First-principles data

r2SCAN+rVV10 gives a substitutionally disordered alloy of AlSb0.964N0.036 [F-43m] a volume of 28.1 Å³/atom.
hybrid DFT (HSE06) gives tetragonal Sc6AgAuIn4 [I4/mmm] a volume of 21.6 Å³/atom.
DFT (r2SCAN) gives tetragonal Ga3P2As [I-4m2] (-2% biaxial strain in the (001) plane) a volume of 20.5 Å³/atom.
DFT (r2SCAN) gives tetragonal TmTiGe [P4/nmm] a volume of 20.3 Å³/atom.
DFT (r2SCAN) gives tetragonal YPd4In6 [I-42m] a volume of 21.9 Å³/atom.
hybrid DFT (HSE06) gives AlTaO4 [Pbcn] a volume of 10.0 Å³/atom. In experiments on it, the volume is 10.06 Å³/atom (diffraction).
PET-OMat-S (machine-learned potential) predicts that Ti6PtTe2 [P-62m] has a volume of 18.3 Å³/atom.
DFT (LDA) gives Mg2SeTe [P3m1] (-0.5% biaxial strain in the (0001) plane) a volume of 28.5 Å³/atom.
DFT (r2SCAN) predicts that orthorhombic MgAg2Ga3 [Cmmm] has a volume of 17.7 Å³/atom.
DFT (r2SCAN) gives tetragonal Zn2SiO4 [I-42d] a volume of 11.3 Å³/atom. In experiments on Zn2SiO4 (R-3), the volume is 12.52 Å³/atom (diffraction).
DFT (PBEsol) predicts that orthorhombic TaW3Cu2 [Cmmm] (-1.5% uniaxial strain along [010]) has a volume of 14.6 Å³/atom.
DFT (r2SCAN) predicts that tetragonal RuNi2Si2 [I4/mmm] has a volume of 12.2 Å³/atom.